First-principles data

According to DFT-r2SCAN, C15 HfZn2 [#227] has a mean Bader charge (Hf) of 1.07 e and a mean Bader charge (Zn) of -0.53 e.

According to DFT-r2SCAN, Cu3SbS4 [#215] (remark: doubtful) has a lowest optical phonon at the zone centre (negative if imaginary) of 75.34 cm⁻¹.

According to r²SCAN+rVV10, RbNaCuBr4 [P-1] has an energy above hull of 61 meV/atom, a cohesive energy of 2.94 eV/atom and a density of 3.92 g/cm³.

At the DFT-HSE06 level, the MgCd3Te4 (110) surface [#121] (top layer MgCdTe2, then Cd2Te2, from the bulk band edges) shows a surface electron affinity of 3.88 eV.

At the DFT-r2SCAN level, YTiN2 [#143] shows a density of 5.45 g/cm³, an energy above competing phases of 86 meV/atom, a cohesive energy of 6.46 eV/atom and a states at Fermi level of 0.24 per eV per atom.

At the r²SCAN+rVV10 level, Sr5Bi2OS [#123] shows a bulk over shear modulus of 1.48, a longitudinal sound speed of 3.94 km/s, a transverse sound speed of 2.35 km/s, a mean sound speed of 2.60 km/s, a Debye temperature of 247 K and a minimum lattice thermal conductivity of 0.49 W/(m K).

At the DFT (LDA) level, O_F (5-fold site) in CsAgF3 [#140] (8.33% O-doped) shows a density of states within about 0.4 eV of the Fermi level of 0.469 states/eV per atom.

At the DFT-r2SCAN level, CrRh4CuGa2 [#123] shows a field gradient Vzz (Cu) of 0.17 ×10²¹ V/m², a field gradient's asymmetry (Cu) of 0.12, a quadrupole coupling size (Cu) of 0.910 MHz and a highest NQR line (Cu) of 0.456 MHz.

According to GAM, CuMn3Ag2 [#6] (remark: doubtful: it includes the strain energy of another functional's geometry) has an energy of formation of 0.18 eV/atom.

At the SCAN level, Cs2PtF6 [#225] shows a volume of 20.3 Å³/atom.

At the vdW-DF-cx level, Cs2PbF2Br4 [#12] shows an energy of formation of -1.88 eV/atom.

Experimentally, Na4PuO4(OH)3·2H2O (P-1) has a volume of 11.02 Å³/atom (100 K, diffraction). At the DFT-r2SCAN level, Na4PuO4(OH)3·2H2O [P-1] shows a volume of 10.9 Å³/atom.

At the DFT-r2SCAN level, YCr6S8 [#148] shows a bulk over shear modulus of 1.93, a longitudinal sound speed of 5.33 km/s, a transverse sound speed of 2.95 km/s, a mean sound speed of 3.29 km/s, a Debye temperature of 374 K and a minimum lattice thermal conductivity of 0.91 W/(m K).

At the r²SCAN+rVV10 level, AsPSe3 [#14] shows an energy of formation of -0.10 eV/atom.

At the DFT-HSE06 level, neutral V_Ba (site 2 of 2) in Ba4La3YTe8 [#166] (32-atom cell, chemical potentials of the pure elements) (remark: doubtful: it includes the strain energy of another functional's geometry) shows a defect formation energy of 1.77 eV.

Experimentally, Fe (α, Im-3m) has a work function of 4.48 eV (Richardson work function, not temperature-corrected, thermionic emission). At the DFT-r2SCAN level, the (310) surface of bcc Fe [Im-3m] shows a work function of 4.00 eV.

At the DFT-HSE06 level, Cs2Nd2(SeO3)(TeO3)I4 [#6] shows a density of 4.37 g/cm³ and an energy above competing phases of 22 meV/atom.

Measurements on Li2CdGeS4 (Pmn21) find an optical gap of 3.1 eV (diffuse-reflectance spectroscopy). According to TASK, wurtz-stannite Li2CdGeS4 has a computed band gap of 3.82 eV.

At the DFT-HSE06 level, Li_Al in α-LiAlSi2O6 (remark: further charges may be stable) shows a transition level above valence band (0/-1) of 1.44 eV, a transition level below conduction band (0/-1) of 6.10 eV, a transition level above valence band (-1/-2) of 1.74 eV and a transition level below conduction band (-1/-2) of 5.80 eV.

According to r²SCAN+rVV10, La4ZrN4 [#166] has a permittivity at 633 nm (ε1) of -0.85 and a permittivity at 633 nm (ε2) of 3.4.

At the DFT-r2SCAN level, HfSb2 [#129] shows a bulk modulus of 93 GPa.

At the r²SCAN+rVV10 level, a film of cubic CaO(100) on orthorhombic Cs2Se3(110) shows a work of separation of 0.286 J/m², a shortest distance across of 2.67 Å and an interface dipole of -0.104 eV.

At the DFT-PBEsol level, neutral Au_La in La2Au3Zn4Ga [#115] (30-atom host supercell) shows a density of states within about 0.4 eV of the Fermi level of 0.526 states/eV per atom.

According to r²SCANh, La3In5O12 [#230] has an energy of formation of -2.53 eV/atom.

According to Eliashberg theory (on r²SCAN's linear response, with PBEsol's spin-orbit correction), Hf2CN [#141] (spin-orbit: if heavy) has a superconducting temperature by isotropic Eliashberg theory in r2SCAN, with any correction for spin-orbit coupling of 0.7 K, a superconducting temperature by anisotropic Eliashberg theory in r2SCAN, with any correction for spin-orbit coupling of 0.7 K, an electron-phonon coupling λ of 0.42, a logarithmic mean energy of the phonons that couple of 32.8 meV, a Sommerfeld coefficient γ in r2SCAN, with any correction for spin-orbit coupling of 2.67 mJ/(mol K²) and a London penetration depth without defects in r2SCAN, with any correction for spin-orbit coupling of 37 nm.

According to r²SCAN+rVV10 with HSE06 band edges, kesterite-type Cu2ZnGeTe4(001) grown on P-AuBr(001) has a valence offset (film less substrate) of 0.755 eV and a conduction offset (film less substrate) of -1.36 eV.

At the DFT-HSE06 level, neutral V_H in CsRbHOCl [#8] (30-atom cell, chemical potentials of the pure elements) (remark: doubtful: the cell isn't fully relaxed) shows a defect formation energy of 2.73 eV.

At the HSE06 + SOC level, holes in ZnC2S2O6F6 [#148] shows a Seebeck coefficient at 900 K (doping 1e+18 per cm³) of 818 μV/K, a Seebeck coefficient at 900 K (doping 1e+19 per cm³) of 620 μV/K, a Seebeck coefficient at 900 K (doping 1e+20 per cm³) of 421 μV/K and a Seebeck coefficient at 900 K (doping 1e+21 per cm³) of 221 μV/K.

At the r²SCAN + SOC level, NaRaY(BO3)2 [R-3] shows a valence spin splitting of 0.00 meV, a valence spin splitting coefficient α of 0.00 eV Å, a conduction spin splitting of 0.00 meV and a conduction spin splitting coefficient α of 0.00 eV Å.

At the DFT-r2SCAN level, NiGe3P4 [#121] (T = 600 K) shows a cubic forces at classical thermal displacements percent of harmonic of 22, a four phonon percent of heat carrying phonons scattering of 15 and a tunnelling percent of conductivity of 1.

According to r²SCAN with HSE06 band edges, N on O's site in SrO3 [Aea2] (site 4a at 0 0 0.47) has a unpaired electrons (charge +1) of 0.00, a unpaired electrons (charge 0) of 1 and a unpaired electrons (charge -1) of 0.00.

According to Boltzmann equation in PET-MAD, on a structure that the potential relaxed and DFT didn't, Cs2Ge2Te5 [#198] (temperature: 300) has a share of the lattice thermal conductivity that is tunnelling between modes at 300 K by the Boltzmann equation in a learned potential of 69.57 %, a share of the heat-carrying phonons' scattering that is by four-phonon collisions at 300 K by the Boltzmann equation in a learned potential of 11.1 %, a free path beyond which half of the heat is carried at 300 K by the Boltzmann equation in a learned potential of 10.2 nm, a lattice thermal conductivity along a at 300 K by the Boltzmann equation in a learned potential of 0.16 W/(m K), a lattice thermal conductivity along b at 300 K by the Boltzmann equation in a learned potential of 0.16 W/(m K) and a lattice thermal conductivity along c at 300 K by the Boltzmann equation in a learned potential of 0.16 W/(m K).